Computed values

r2SCAN meta-GGA predicts that a neutral N vacancy (next to 3 Ge and 1 Si) in Ge3Si3N8 (space group R-3m) (28-atom cell) has a calculated widest gap near the Fermi level of 1.231 eV and a calculated gap between filled and empty levels of 0.000 eV.
HSE06 hybrid DFT predicts that the neutral N_i defect in magnesium germanium nitride (MgGeN2) (space group R3m, rhombohedral) (28-atom host supercell) (remark: doubtful) has a calculated widest gap near the Fermi level of 1.464 eV. Measurements on MgGeN2 (Pna21) find a band gap of 4.28 eV (film, optical transmittance).
DFT (PBEsol) gives the neutral V_S defect (next to 1 Mo and 2 W) in WMoS4 (space group Pmma, orthorhombic) (24-atom host supercell) a calculated widest gap near the Fermi level of 0.317 eV and a calculated gap between filled and empty levels of 0.317 eV. Measurements on undoped WMoS4 (alloy, P63/mmc) find a band gap of 1.4 eV (photoluminescence at ambient conditions).
r2SCAN+rVV10 gives the neutral V_Li defect in monoclinic lithium metaborate (32-atom host supercell) a calculated widest gap near the Fermi level of 5.938 eV and a calculated gap between filled and empty levels of 0.000 eV. Measurements on undoped LiBO2 (P21/c) find an optical gap of 7.56 eV (vacuum-UV transmission cutoff).